Simulation summary

Q: What does r2SCAN give for Y4Au3In in P4/mmm?
A: The permittivity at 633 nm (ε1) is -0.64 and the permittivity at 633 nm (ε2) is 11.

Q: What does r2SCAN with HSE06 band edges give for Cl replacing O in Zn2As2O7 (zinc pyroarsenate) in C2/c (site 8f at 0.05 0.35 0.44, in the growth that favours it most)?
A: The formation energy with Fermi level at valence band top (charge +1) is -0.95 eV, the formation energy with Fermi level at valence band top (charge 0) is 1.98 eV and the formation energy with Fermi level at valence band top (charge -1) is 4.52 eV.

Task: estimate the r2SCAN+U result for Ga2CrSbO8 in Cmmm.
Answer: bulk modulus 222 GPa

Q: What does r2SCAN give for Pr4NS3Cl3 in P6_3mc?
A: The electron density of states mass is 7.0 m_e, the effective density of conduction states at 300 K is 4.6e+20 per cm³, the distance to the next conduction band is 0.00 eV, the hole mass is 1.7 m_e, the hole density of states mass is 4.8 m_e and the effective density of valence states at 300 K is 2.6e+20 per cm³.

Task: estimate the HSE06+D3 result for D022 TaPd3.
Answer: energy of formation -0.6 eV/atom
In experiments on TaPd3 (I4/mmm), the formation enthalpy is -144.4 kJ/mol (direct synthesis calorimetry at 1473 K).

Q: What does r2SCAN+rVV10 and r2SCAN give for SrSn3Se4 in Pm (remark: signs depend on the cell's orientation)?
A: The piezoelectric strain coefficient (d11) is -6.5 pC/N, the piezoelectric strain coefficient (d12) is 3.3 pC/N, the piezoelectric strain coefficient (d13) is 6.6 pC/N, the piezoelectric strain coefficient (d15) is -31.2 pC/N, the piezoelectric strain coefficient (d24) is -34.4 pC/N and the piezoelectric strain coefficient (d26) is -2.9 pC/N.

Q: What does r2SCAN give for LiSr3RhO6 in R-3c?
A: The energy of formation is -2.3 eV/atom.

Task: estimate the r2SCAN result for LaAuGa2 in Cmcm.
Answer: states at Fermi level with spin-orbit coupling 0.46 per eV per atom

Q: What does r2SCAN give for AlVO4 in C2221?
A: The refractive indices for light polarised (along a) is 1.566, the refractive indices for light polarised (along b) is 1.566 and the refractive indices for light polarised (along c) is 1.566.

Q: What does QSGW give for zinc-blende cadmium telluride (on the r2SCAN+rVV10 structure)?
A: The theoretical least direct gap is 2.11 eV.
Experiment gives it a band gap of 1.5 eV (sphalerite, at Γ).

Task: estimate the perturbation theory (r2SCAN) result for AgScTe2 in P6_3mc (temperature: 900, bands: hse06, carriers: electrons, doping: 19).
Answer: electronic permittivity, as AMSET was given it 10.6

Q: What does LDA give for chalcopyrite ZnSnP2 in I-42d (+1.6% uniaxial strain along [001])?
A: The theoretical smallest direct gap is 0.577 eV.
Experimentally, unstrained ZnSnP2 (I-42d) has a band gap of 1.66 eV (298 K, direct).

Task: estimate the r2SCAN result for V2Ni3Pd in Pmm2.
Answer: mean Bader basin volume (V) 9.7 Å³, mean Bader basin volume (Ni) 12.1 Å³ and mean Bader basin volume (Pd) 15.9 Å³

Q: What does TPSS give for OsP4 (osmium tetraphosphide) in C222_1?
A: The energy of formation is -0.3 eV/atom.

Task: estimate the r2SCAN result for the 119Sn Mössbauer parameters of Y3Cu2Sn4 in C2/m.
Answer: mean isomer shift against CaSnO3 or SnO2 1.85 mm/s

Task: estimate the r2SCAN result for the (010) surface plane of Mg2ZrIr3 in Cmmm (20.1 Å film).
Answer: surface energy 2.3 J/m2